We ran r2SCAN+rVV10 on RbHgICl2 (Pmmn) and found that its calculated least direct gap is 2.62 eV and its calculated band gap with spin-orbit coupling is 2.46 eV.
When Cl7 In3 Te1 (Cm) is calculated with DFT-HSE06, the calculated least direct gap is 3.05 eV, the calculated band gap with spin-orbit coupling is 2.91 eV and the calculated least direct gap with spin-orbit coupling is 2.93 eV.
We ran DFT-HSE06 on BiZn2Mn2GaTe4 (R3m) and found that its calculated least direct gap is 0.72 eV.
We ran DFT-r2SCAN on the gallium tantalum oxide GaTaO4 (Pnc2) and found that its calculated least direct gap is 4.18 eV and its calculated band gap with spin-orbit coupling is 3.94 eV. Experimentally, GaTaO4 (P2/c) has a band gap of 4.61 eV (powder, diffuse reflectance).
When C15H12N2OS (P-1) is calculated with DFT-HSE06, the calculated least direct gap is 2.74 eV and the calculated band gap with spin-orbit coupling is 2.35 eV.
We ran DFT-HSE06 on Ga1 Ge1 O3 (P-31m) and found that its calculated least direct gap is 4.00 eV, its density is 5.08 g/cm³ and its energy above competing phases is 33 meV/atom.
When tetragonal BiOCl (structure from r2SCAN with the rVV10 vdW correction) is calculated with LAK, the calculated least direct gap is 3.71 eV. Measurements on it find a smallest direct gap of 3.5 eV (298 K, optical absorption).
When Zn2(SO3)(SO4) (P-1) is calculated with DFT-r2SCAN, the calculated least direct gap is 4.22 eV.
We ran r2SCAN+rVV10 on As3 Ge3 Rb1 (Pnma) and found that its calculated least direct gap is 1.07 eV.
We ran DFT-HSE06 on C15H11NS (Cmc2_1) and found that its calculated least direct gap is 3.28 eV and its calculated band gap with spin-orbit coupling is 3.28 eV.
When the rubidium beryllium antimonide Rb4BeSb2 (R-3m) is calculated with DFT-HSE06, the calculated least direct gap is 1.64 eV, the calculated band gap with spin-orbit coupling is 1.46 eV and the calculated least direct gap with spin-orbit coupling is 1.46 eV.
When NH4N2SO2F5 (P21/m) is calculated with DFT-HSE06, the calculated least direct gap is 5.68 eV and the calculated band gap with spin-orbit coupling is 5.59 eV.